formula & symmetry & system & theory & remark & result & expt. \\
\hline
cubic caesium lead bromide & Pm-3m, no. 221 & - & r²SCAN+rVV10 & - & Pb-s weight at the VB edge 30 % & - \\
B2 MgAu & Pm-3m, no. 221 & (110) facet, 6.9 Å thick film & PBE & doubtful: it includes the strain energy of another functional's geometry & specific surface energy 0.8 J/m2 & - \\
RbPN2 & Fd-3m & - & r2SCAN & - & magnetization M 0.0 μ_B/atom & - \\
LiCa2SiN3 & C2/c & - & DD-r²SCANH & - & calculated electronic band gap 4.5 eV & - \\
hexagonal Ni2In & P63/mmc & - & PBEsol & - & mean atomic volume 13 Å^3/atom & volume = 12.97 Å³/atom (diffraction) \\
CoRuO$_{4}$ & I4$_{1}$md, no. 109 & - & a test of r²SCAN+U's magnetic order (no splitting calculated) & - & average altermagnetic spin splitting (HSE06) 0.000 eV & - \\
β-cobalt monoaluminide & - & - & vdW-DF-cx & - & density of states within about 0.2 eV of the Fermi energy 0.427 states/eV per atom; average electron speed at the Fermi level 3.184 10⁵ m/s; intraband plasma frequency ω$_{p}$ (isotropic average) 4.017 eV; orientation-averaged ρλ product 17.16 10⁻¹⁶ Ω m² & - \\
CaMgGe2O6 & R-3 & - & PBEsol & - & arithmetic mean of the Voigt and Reuss shear moduli 63.32 GPa; aggregate Young's modulus Y (VRH) 160.1 GPa; C11 287.5 GPa; C12 84.81 GPa; C13 35.57 GPa & - \\
sodium ethanedioate (Na$_{2}$C$_{2}$O$_{4}$) & P2$_{1}$/c, no. 14 & - & r²SCAN+rVV10 & - & volumetric mass density 2.45 g/cm³; cohesive energy per atom 5.31 eV atom⁻¹ & - \\
half-Heusler niobium iron antimonide & - & - & PBEsol & without LO-TO splitting & highest optical phonon frequency at Γ 271 cm-1 & - \\
L12 UIn$_{3}$ & - & - & r2SCAN & - & maximum magnetic moment on an individual atom 2.56 μB; saturation magnetization 0.00 T; magnitude of the spin polarisation of the Fermi-level density of states 0.0 %; magnetic energy difference ΔE = E$_{other}$ − E$_{FM}$ (lowest-energy other order) -41 meV per magnetic atom & ordered moment = 1 μB (AuCu3 type, for U, neutron diffraction or Mössbauer) \\
thorium orthogermanate (ThGeO$_{4}$) & I4$_{1}$/a, no. 88 & - & r2SCAN & - & electron band mass 0.76 m_0 & - \\